HSE06 run on Mg2Ge0.971C0.029 (space group Fm-3m), random solid solution finished: calculated band gap E_g = 0.52 eV
r2SCAN+rVV10 run on KTbCl4 (space group P4/nbm) (remark: 4f moments left out) finished: net magnetic moment μ = 0.00 Bohr magnetons per atom
r2SCAN run on Y2Pt5Zn5 (space group Pmmm) finished: interband ε_2 at 0.5 eV = 95, interband ε_2 at 0.75 eV = 53, interband ε_2 at 1 eV = 30, interband ε_2 at 1.25 eV = 22, interband ε_2 at 1.5 eV = 16, interband ε_2 at 2 eV = 11
r2SCAN run on 4H-SiC (space group P63mc), vanadium (V, which isn't a vacancy) on Si's site next to a vacancy of Si (remark: V_Si–v_Si(0) can rearrange into a lower defect; V_Si–v_Si can rearrange into a lower defect) finished: (1−/0) charge transition level above the VBM = 1.16 eV
r2SCAN run on hexagonal TmMn6Ga2Sn4 (space group P6/mmm), Mössbauer signal from 119Sn nuclei finished: mean IS (vs. CaSnO3 or SnO2) = 1.98 mm/s
LAK run on Mg2STe (space group Cm) (remark: doubtful: it includes the strain energy of another functional's geometry) finished: energy per atom referenced to the I-42d atomic arrangement = 48.40 meV/atom
r2SCAN+rVV10 with HSE06 band edges run on L-SbOF (space group Pnma), interstitial H finished: (1−/1+) charge transition level above the VBM = 2.45 eV, (1−/1+) charge transition level below the CBM = 1.73 eV
r2SCAN+rVV10 run on monoclinic K3CePu2Se6 (space group C2/m) finished: electron effective mass along b = 10 m0, electron effective mass at 2° from the a axis = 14 m0
r2SCAN+rVV10 run on rhombohedral Cs3Pm3NpS8 (space group R-3m) finished: zz component of the Cs electric-field-gradient tensor in its principal axis system = -14.1 ×10²¹ V/m², asymmetry parameter η of the Cs EFG tensor = 0.41, Cs quadrupolar coupling magnitude = 1.17 MHz, highest-frequency Cs NQR line = 0.247 MHz
PBEsol, Reuss's bound at 300 K, on the crystal relaxed again in that run on orthorhombic CaZrO3 (space group Pnma) finished: bulk modulus = 154 GPa; vs experiment: bulk modulus = 154 GPa (high-pressure diffraction)
HSE06 run on orthorhombic CsYCoS3 (space group Cmcm) finished: calculated band gap E_g = 2.50 eV
r2SCAN with HSE06 band edges run on Er3Si5/Si(110), with interfacial Cl (remark: this method failed its lab check; 4f levels left out) finished: electron injection barrier = 0.60 eV, hole injection barrier = 0.52 eV